orthorhombic iridium monosilicide
functional: r²SCAN
unit-cell edge length a: 5.551 Å
length of lattice vector b: 3.249 Å
cell parameter along the c axis: 6.286 Å
calculated density: 12.90 g/cm3
average nearest-neighbor distance: 2.409 Å
Ir–neighbour distance averaged over the 6 closest atoms: 2.472 Å
experimental value: a = 5.558, b = 3.211, c = 6.273 Å (diffraction, on the paper's own axes), density = 13.1 g/cm³